Simulation summary

formula	symmetry	system	theory	result	measured
BOF	#173	-	r²SCAN+rVV10	density 2.64 g/cm^3; energy above the lowest-energy combination of other phases 49 meV atom⁻¹; cohesive energy of the solid 6.07 eV atom⁻¹	-
potassium osmium oxide K3OsO6	#4	-	r2SCAN	density 4.04 g/cm^3; energy above the lowest-energy combination of other phases 65 meV atom⁻¹; cohesive energy of the solid 4.18 eV atom⁻¹	-
lithium nickel ruthenium oxide LiNiRuO4	#5	-	r²SCAN+U	density 5.27 g/cm^3	-
NaBeP	P63/mmc	-	PBE	magnetization M 0.00 μB/atom	-
lithium silver selenide LiAgSe	#215	-	r2SCAN	energy above the lowest-energy combination of other phases 20 meV atom⁻¹	-
CsCuTe	Cmcm	-	r2SCAN	density 4.37 g/cm^3; energy above the lowest-energy combination of other phases 106 meV atom⁻¹; cohesive energy of the solid 2.92 eV atom⁻¹	-
indium telluride InTe	#160	isolated sheet, 2 layers	PBEsol+D3(BJ)	cleavage energy Ecl 0.56 J/m^2	-
ordered Hf0.5Zr0.5O2	#119	-	PBEsol	atomic volume 14.1 A^3/atom	-
pyrite-type PtAs2	-	-	PET-OMAD-S (machine-learned potential)	GH 76.97 GPa; polycrystalline Young's modulus (Hill) 195.7 GPa; stiffness matrix element C11 274.6 GPa; stiffness matrix element C12 76.65 GPa; stiffness matrix element C44 65.01 GPa; Poisson's ratio (Voigt–Reuss–Hill average) 0.271	-
alpha-quartz BeF2	P3121	+2.25% shear strain between [11-20] and [0001]	PBE	theoretical bandgap 8.20 eV	-
zinc-blende CdS	#216	-	PBEsol	E_f -0.63 eV atom⁻¹	formation enthalpy = -148 kJ/mol, or -0.765 eV per atom (at 298 K, by oxide melt solution calorimetry)
TaSiC2	#156	P dopant on a C site (site 3 of 6), 1 in 18	PBEsol	lattice constant a 3.197 angstrom; c-axis length 16.78 angstrom; average bond length at the dopant site (4 nearest neighbors) 2.362 angstrom; change in cell volume per atom 1.893 %	-
BaCuSF	Cmcm	-	r²SCANh	magnetization M 0.00 μB/atom	-
Y2CuO4	I4/mmm	-	r2SCAN	density 5.90 g/cm^3; energy above the lowest-energy combination of other phases 29 meV atom⁻¹; cohesive energy of the solid 6.31 eV atom⁻¹	-
B2 TlCl	-	-	r2SCAN	E_f -1.18 eV atom⁻¹	formation enthalpy = -48.6 kcal/mol (298 K)
ordered Ge0.5Si0.5As	#194	-	HSE06	theoretical bandgap 0.26 eV	-